Calculated properties

When InSnF<sub>7</sub> (P2<sub>1</sub>/c, no. 14) is calculated with r2SCAN, the highest polar longitudinal optical phonon frequency is 668 cm^-1.
We ran r2SCAN with HSE06 band edges on Li on Mg's site in MgHf2O5 (Cmcm) and found that its number of unpaired electrons per defect of charge +2 is 1, its number of unpaired electrons per defect of charge +1 is 0.00, its number of unpaired electrons per defect of charge 0 is 1 and its number of unpaired electrons per defect of charge -1 is 0.00.
When the (001) surface plane of Pr<sub>2</sub>AuP<sub>3</sub> (Pnma, no. 62) (terminated by PrP over Au) is calculated with r2SCAN, the direction-averaged surface stress (tensile positive) is 0.2 N/m.
We ran r2SCAN on Ti<sub>4</sub>NiSi (P4/mcc, no. 124) and found that its density of states at the Fermi level is 0.80 per eV per atom.
We ran PBEsol on CdMgSTe (Pmm2) (-2.25% biaxial strain in the (100) plane) (remark: doubtful: it relaxed to a cell whose proportions differ from the given one's by over 8%) and found that its lowest optical-branch frequency at the BZ center (negative for an imaginary mode) is 48.38 cm^-1, its relative permittivity ε<sub>r</sub> (electronic contribution, averaged over directions) is 6.304 and its zero-frequency electronic refractive index (directional average) is 2.511.
When YRuPdSi<sub>2</sub> (I-4m2, no. 119) is calculated with r2SCAN (remark: metallic, and in good metals electrons carry most of the heat), the electronic heat conductivity λ<sub>e</sub> at 300 K by the Wiedemann–Franz–Lorenz law is 33 W m⁻¹ K⁻¹, the Pugh ratio (K/G) is 1.73, the v<sub>l</sub> is 6.28 km/s, the shear-wave speed c<sub>s</sub> is 3.59 km/s, the average sound velocity is 3.99 km/s, the Debye temperature (Θ<sub>D</sub>) is 466 K and the κ<sub>L</sub>,min is 1.2 W m⁻¹ K⁻¹.
We ran RPA+ on HSE06's orbitals on Be<sub>i</sub> migration in zinc blende ZnSe (q = +2) (remark: this method missed its lab check) and found that its E<sub>mig</sub> for diffusion in three dimensions is 1.13 eV.
When AgCoRhF<sub>6</sub> (P312, no. 149) is calculated with r2SCAN+U and HSE06, the highest polar longitudinal optical phonon frequency is 557 cm^-1.
We ran HSE06 on Na<sub>2</sub>SrZn<sub>2</sub>O<sub>4</sub> (C2/m, no. 12) and found that its calculated minimum direct band gap is 3.36 eV and its calculated band gap in the presence of spin-orbit coupling is 3.30 eV.
When Sc2RuIr (P4/mmm) is calculated with AM05, the volume per atom is 16 Å³/atom.
We ran PBE0 on empressite (AgTe) and found that its volume per atom is 27 Å³/atom. In the lab, it shows a volume of 25.74 Å³/atom (diffraction).
When InUBr<sub>5</sub> (C2/c, no. 15) is calculated with r2SCAN+U, the shortest U–Br distance is 2.73 Å and the shortest In–Br distance is 3.26 Å.